Simulation summary

crystal & symmetry & system & theory & remark & magnetic moment [μB/atom] & lab value \\
\hline
tetragonal FeGe2 & I4/mcm, No. 140 & - & vdW-DF2 & in its own antiferromagnetic order & 0.0 & - \\
Heusler Co2TiSn & Fm-3m & - & DFT-PBEsol & - & 0.5 & saturation moment per atom 0.5275 μB \\
tetragonal FeIrPt6 & I4/mmm, No. 139 & +2% (001) biaxial strain & WC & - & 0.5 & - \\
cubic NbTiMn4 & F-43m, No. 216 & lattice fixed to that of HfTiMn4 & WC & - & 0.4 & - \\
triclinic MgSi2O5 & P-1, No. 2 & - & DFT-r2SCAN & - & 0.0 & - \\
CsUH2Br8 & P-1 & - & r2SCAN+rVV10 & - & 0.0 & - \\
orthorhombic CrFeIr2 & Pmm2, No. 25 & - & DFT-r2SCAN & - & 0.0 & - \\
Sr6NbO8 & Fm-3m & - & DFT-r2SCAN & - & 0.0 & - \\
tetragonal Cu2RhSiTe4 & I-42m, No. 121 & - & DFT-HSE06 & the magnetic order is undecided & 0.0 & - \\
MgZn2As2 & P-3m1 & - & HSEsol & - & 0.0 & - \\
tetragonal V4Pt5Ge5 & I-4, No. 82 & - & DFT-r2SCAN & - & 0.0 & - \\
tetragonal RuCoSi & P4/nmm, No. 129 & - & DFT (LDA) & - & 0.0 & - \\
tetragonal ZrCoNiSi2 & I-4m2, No. 119 & - & SCAN & - & 0.3 & - \\
hexagonal PaHTe & P-6m2, No. 187 & - & DFT-r2SCAN & - & 0.0 & - \\
tetragonal YbMnIrGe2 & I-4m2, No. 119 & - & DFT-r2SCAN & - & 0.0 & - \\
trigonal Cs3Ag2NpBr9 & P-3m1, No. 164 & - & r2SCAN+U & - & 0.0 & - \\
orthorhombic NbCrCo & Imma, No. 74 & - & DFT-r2SCAN & - & 0.0 & - \\
tetragonal NaCu15P16N32 & I-4, No. 82 & - & r2SCANh & - & 0.0 & - \\
monoclinic Ac3Cu2RuO9 & C2/m, No. 12 & - & DFT-r2SCAN & - & 0.0 & - \\
orthorhombic MnPd4Cu3Ni & Fmm2, No. 42 & - & DFT-r2SCAN & - & 0.6 & - \\
monoclinic Cu3POSe3 & Cm, No. 8 & - & DFT-HSE06 & - & 0.0 & - \\
orthorhombic Co2Si & Pnma, No. 62 & - & DFT-r2SCAN & - & 0.5 & - \\
infinite-layer SrCuO2 & P4/mmm & - & DFT-r2SCAN & - & 0.0 & - \\
orthorhombic ScCoAl & Pnma, No. 62 & - & DFT-r2SCAN & - & 0.0 & - \\
rock-salt VN & Fm-3m & - & RPBE & in its own antiferromagnetic order & 0.0 & - \\
orthorhombic GdAuO3 & Pbcm, No. 57 & - & DFT-r2SCAN & - & 0.0 & - \\
monoclinic Sc6SbSe5 & C2/m, No. 12 & - & DFT-r2SCAN & - & 0.0 & - \\
triclinic Cs6Lu8O12(O2)3 & P-1, No. 2 & - & r2SCAN0 & - & 0.0 & - \\
orthorhombic In3GeO6 & Cmc21, No. 36 & - & DFT-r2SCAN & - & 0.0 & - \\
triclinic RbFe2AuCl8 & P-1, No. 2 & - & r2SCAN+U+rVV10 & - & 0.0 & - \\
rhombohedral RbOsF6 & R-3m, No. 166 & lattice fixed to that of CsOsF6 & DFT-r2SCAN & - & 0.4 & - \\
monoclinic CrFeSi2 & P21, No. 4 & - & DFT-r2SCAN & - & 0.0 & - \\